Calculated properties

According to r2SCAN with HSE06 band edges, a Fe_Ga center in CdGa4As4S (space group R3m) (3a position (0, 0, 0.6), optimal growth conditions for forming this defect) has a formation energy with Fermi level at valence band top (charge +1) of 1.73 eV, a formation energy with Fermi level at valence band top (charge 0) of 0.74 eV, a formation energy with Fermi level at valence band top (charge -1) of 1.26 eV and a formation energy with Fermi level at valence band top (charge -2) of 2.87 eV.

According to vdW-DF-cx, LaNiAs (space group P63/mmc) has a formation energy of -1.04 eV/atom.

According to r2SCAN, SrYAlTiO6 (space group Pc) has a volume of 11.0 Å³/atom.

At the r2SCAN+rVV10 level, orthorhombic CaSiN2 shows a hole self-trapping energy of 0.23 eV and a depth of the self-trapped hole's level of 0.74 eV.

When unstrained Li2SiO3 (Cmc21) is measured, the volume is 9.84 Å³/atom (diffraction). At the PBEsol level, Li2SiO3 (space group Cmc21) (uniaxial strain ∥ [010]: +1.2%) shows a volume of 9.9 Å³/atom.

According to HISS, a neutral v_Ge center (next to 6 Pd, 2 Ti and 1 W) in Ti2WPd3Ge3 (space group Amm2) (36-atom simulation cell) has a density of states within about 0.4 eV of the Fermi level of 0.429 states/eV per atom.

According to r2SCAN, SrAgZn3 (space group Cmcm) has an interband ε2 (3 eV) of 4.4 and an interband ε2 (5 eV) of 3.9.

According to HSE06+D3(BJ), NbSn2Se6 (space group C2/m) (remark: doubtful: it includes the strain energy of another functional's geometry) has a formation energy of -0.53 eV/atom.

At the r2SCAN level, CaLa2MgFe (space group P4/mmm) shows a field gradient Vzz (Fe) of -4.64 ×10²¹ V/m² and a field gradient's asymmetry (Fe) of 0.00.

According to r2SCAN, La2AlP3 (space group C2/c) has a bulk over shear modulus of 1.94, a longitudinal sound speed of 5.16 km/s, a transverse sound speed of 2.85 km/s, a mean sound speed of 3.18 km/s, a Debye temperature of 326 K and a minimum lattice thermal conductivity of 0.72 W/(m K).

According to r2SCAN, Li3Pd3Zn2 (space group R3m) has a unscreened plasma energy of free electrons of 5.61 eV, a plasmonic quality −ε1/ε2 at 633 nm of 0.84, a sunlight absorbed by an opaque piece of 27 %, a daylight through a 10 nm film of 36 %, a width of hyperbolic range of 0.00 eV and a mean interband ε2 from 800 to 2500 nm of 41.

At the r2SCAN level, vacancy-assisted diffusion of substitutional germanium on nickel sites in orthorhombic NiSi (space group Pnma) shows a migration barrier (along [0 1 0]) of 2.33 eV, a top of the highest hop in which the guest moves of 1.48 eV, a upper bound on the migration barrier (within the (0 0 1) plane) of 2.51 eV and a upper bound on the migration barrier (in all three dimensions) of 2.59 eV.

According to r2SCAN+rVV10, Tl2BaSe2 (space group R-3m) has an electron mass (in the ab plane) of 0.39 m_e and an electron mass (along c) of 0.83 m_e.

At the PET-OMat-S (machine-learned potential) level, ThTlAuSeS2 (space group Cmcm) shows a volume of 28.2 Å³/atom.

According to HSE06, Ca3In2Sn3 (space group Cmcm) has a calculated band gap of 0.00 eV.

At the HSE06 level, Rb2SrCaCl6 (space group P21/c) shows a calculated band gap of 6.90 eV.